DFT results

Compound	Symmetry	Theory	Result	experiment
PbSc2S4	#62	r2SCAN	G 37.2 GPa; elastic modulus (E) 95.6 GPa; lateral contraction ratio ν 0.29; crystal density 4.65 g/cc; incompressibility K 73.2 GPa; universal elastic anisotropy index 0.20	PbSc2S4 (orthorhombic): density 4.711 g/cm³ (X-ray density)
Mg2Ir3Sb	#164	r2SCAN	Fermi-level DOS including spin-orbit effects 0.29 per eV per atom	-
SrSnS3	Cmcm	r2SCAN	energy offset between the first and second valence bands 0.17 eV	-
Sc2Si4O11	#2	MACE-MPA-0+D3(BJ) (machine-learned potential)	lowest optical phonon frequency at Γ (imaginary shown as negative) -126.8 cm⁻¹	-
Ni2V4O9	#9	r2SCAN	volume 10 Å^3/atom	-
Fr3RbSe2	#115	r2SCAN+rVV10	energy above the ground-state hull 30 meV atom⁻¹; crystal density 5.13 g/cc; formation enthalpy with spin-orbit coupling -1.219 eV atom⁻¹	-
ScGeO	#129	r2SCAN	average Bader volume of Sc 9.7 Å^3; average Bader volume of Ge 23.8 Å^3; average Bader volume of O 13.4 Å^3	-
HfTiCN	Pmn21	PBEsol	DOS within ~0.2 eV of E_F 0.293 states/eV per atom; shear modulus (VRH average) 153.7 GPa; modulus of elasticity (Hill average) 380.8 GPa; ν_H 0.239; polycrystalline longitudinal sound velocity 6.959 km s⁻¹; shear sound speed (polycrystalline) 4.076 km s⁻¹	HfTiCN (alloy, Fm-3m): Poisson's ratio 0.21 (sound velocity)